Simulation summary

Within r²SCAN+rVV10, cubic TiN(100) on top of bct In(110) is found to have a work per unit area to separate the interface into two free surfaces of 0.928 J/m2, a minimum distance across the interface d$_{min}$ of 2.61 Å and a ΔΦ (film relative to the substrate) of -1.23 eV.

KAgY2Br8 (P2/m) was studied in r²SCAN+rVV10, where its electron DOS effective mass equals 4.9 mₑ, its N$_{c}$ at room temperature equals 2.7e+20 cm⁻³, its energy separation to the next conduction band equals 0.50 eV, its hole effective mass equals 2.6 mₑ, its m$_{h}$* (DOS) equals 5.2 mₑ and its N$_{v}$ at room temperature equals 3e+20 cm⁻³.

Within r²SCAN, BaBrCuO$_{2}$ (Cmcm) is found to have a m$_{e}$*[001] of 1.0 mₑ and an electron effective mass along a of 2.6 mₑ.

GdPd (Cmcm) was studied in optB86b-vdW, where its V/N equals 22.5 Å³/atom. In experiments on it, the volume is 22.41 Å³/atom (diffraction).

Ti4VO8 (P1) was studied in r²SCAN+U, where its hole mass m$_{h}$ at 8 degrees from [101] equals 3.0 mₑ and its hole mass m$_{h}$ at 9 degrees from [011] equals 8.9 mₑ.

Within r²SCAN+rVV10, 1T-ZrS2 (P-3m1) is found to have an E(VB) − E(VB−1) of 0.11 eV.

MoPd2Au (R3m) was studied in r²SCAN, where its bandgap calculated with spin–orbit coupling (SOC) equals 0.00 eV.

Bi$_{15}$O$_{48}$SrTi$_{12}$ (P1) was studied in r²SCAN, where its E_above_hull equals 8 meV atom⁻¹, its atomization energy per atom equals 5.34 eV atom⁻¹, its theoretical density equals 7.75 g cm⁻³ and its formation energy per atom including spin-orbit coupling equals -2.236 eV atom⁻¹.

Cs2AgTaS4 (Fddd) was studied in r²SCAN+rVV10, where its modulus of rigidity (G) equals 7.7 GPa, its E equals 20.3 GPa, its Poisson ratio equals 0.32, its theoretical density equals 4.46 g cm⁻³, its hydrostatic bulk modulus equals 17.9 GPa and its universal elastic anisotropy (A$_{U}$) equals 3.0.

The $\mathrm{Cd_{B}}$ defect in h-BN was studied in the study of a defect (r²SCAN+rVV10, along one configuration coordinate), where its full width at half height of the defect luminescence band at room temperature equals 0.57 eV and its defect Huang-Rhys factor S equals 3.1.

A (010)-oriented surface of CoNi$_{2}$Pt$_{3}$ (Cmmm) (film thickness 11.4 Å) was studied in WC, where its calculated energy gap equals 0.00 eV.

The $\mathrm{Si_{i}}$ defect in thortveitite (O$_{7}$Sc$_{2}$Si$_{2}$) (optimal growth conditions for forming the defect) was studied in r²SCAN with HSE06 band edges (remark: further charges may be stable), where its formation energy for E$_{F}$ in the middle of the band gap equals 3.27 eV.

Within r²SCAN, CeNa$_{2}$S$_{3}$ (C2/m) is found to have an isochoric specific heat capacity (298 K) of 0.498 kJ/(kg K).

CoIr$_{9}$Nb$_{2}$ (P4/mmm) was studied in r²SCAN, where its second-order elastic constant C$_{11}$ equals 516 GPa, its second-order elastic constant C$_{12}$ equals 222 GPa, its second-order elastic constant C$_{13}$ equals 240 GPa, its second-order elastic constant C$_{33}$ equals 508 GPa, its second-order elastic constant C$_{44}$ equals 239 GPa and its second-order elastic constant C$_{66}$ equals 244 GPa.

AlAs$_{3}$Ga$_{2}$InSb (Amm2) ((001) in-plane biaxial strain of +1.5%) was studied in HSE, where its calculated smallest direct gap equals 0.329 eV, its strain-induced change in total energy equals 3.669 meV atom⁻¹ and its average in-plane stress (tensile positive) equals 1.495 GPa.

Cd5SSe4 (R3m) was studied in HISS, where its calculated smallest direct gap equals 1.938 eV and its reciprocal of the direction-averaged inverse hole effective mass equals 0.331 mₑ.

Al$_{3}$NiRu$_{2}$ (P$\bar{3}$m1) (at 5 GPa) was studied in HSE12s, where its calculated energy gap equals 0.00 eV.

Within r²SCAN, IrO$_{3}$Sr (Cmcm) is found to have a N(E$_{F}$) with SOC of 0.38 per eV per atom.

Within r²SCAN, a (101)-oriented surface of RuSc$_{3}$Si$_{3}$ (Pnma) (outermost layer Si, subsurface Sc, Sc and Si) is found to have a vacuum work function of 3.81 eV.

MnSe$_{4}$TiV (Cm) (at T = 300 K) was studied in r²SCAN, where its single-grain lattice thermal conductivity κ$_{l}$ (a axis, 100 nm grain) equals 1.6 W m⁻¹ K⁻¹, its lattice thermal conductivity along the b axis within a single 100 nm grain equals 3.1 W m⁻¹ K⁻¹ and its phonon thermal conductivity in the c direction inside one 100 nm grain equals 2.1 W m⁻¹ K⁻¹.

Within r²SCAN, DyZnTl (P63/mmc) (remark: 4f levels left out) is found to have a bandgap calculated with spin–orbit coupling (SOC) of 0.00 eV.

Within HSE, LaRu2Si2N (I4/mmm) (-1.5% uniaxial strain along [110]) is found to have a lowest optical phonon frequency at Γ (imaginary shown as negative) of 58.39 cm⁻¹.

Within r²SCAN, CaS$_{3}$Y$_{2}$ (Immm) is found to have an Y–S nearest-neighbor distance of 2.77 Å and a Ca–S nearest-neighbor distance of 2.78 Å.

O vacancy in NaCa2IO6 (P21/c) (site 4e at 0.18 0.17 0.45) was studied in HSE (remark: further charges may be stable), where its (+2/+1) level relative to the valence band maximum equals 1.98 eV, its (+2/+1) level's depth below the conduction band minimum equals 2.91 eV, its (+1/0) level relative to the valence band maximum equals 2.14 eV and its (+1/0) level's depth below the conduction band minimum equals 2.75 eV.